Formula & Symmetry & Case & Theory & Remark & Result \\
\hline
rhombohedral sodium holmium hafnium sulfide Na3Ho3HfS8 & R-3m & - & DFT (r2SCAN) & - & electron density of states mass 0.72 m_e; effective density of conduction states at 300 K 1.5e+19 per cm³; distance to the next conduction band 0.15 eV; hole mass 0.89 m_e; hole density of states mass 2.1 m_e; effective density of valence states at 300 K 7.7e+19 per cm³ \\
tetragonal tantalum copper germanide Ta4CuGe & I422 & - & DFT (r2SCAN) & - & formation energy -0.26 eV/atom \\
monoclinic CsLaP2S6 & P2_1/c & - & an estimate of Ce³⁺'s light (PBEsol ΔSCF and a learned potential's force constants, scaled to measurement) & - & estimated energy of Ce³⁺'s 5d-4f emission 3.20 eV \\
monoclinic intermetallic Ni2GaSnAl & P2_1/m & - & optB88-vdW & doubtful: it includes the strain energy of another functional's geometry & formation energy -0.34 eV/atom \\
AlB2-type ScB2 & P6/mmm & - & DFT (r2SCAN) & - & daylight through a 10 nm film 37 %; width of hyperbolic range 0.00 eV; mean interband ε2 from 800 to 2500 nm 0.70 \\
orthorhombic intermetallic YFe2Al & Pmma & - & DFT (r2SCAN) & - & mean Bader basin volume (Y) 16.4 Å³; mean Bader basin volume (Fe) 16.0 Å³; mean Bader basin volume (Al) 21.0 Å³ \\
Ca2Cu2Al3 & C2/m & (001) surface, ending in Al over Cu & DFT (r2SCAN) & - & work function 4.09 eV \\
CaGaO(BO3) & Ccc2 & - & DFT (r2SCAN) & - & largest Pockels coefficient 1.17 pm/V; largest n3r 5.53 pm/V; largest n3r over the permittivity along the field 0.69 pm/V \\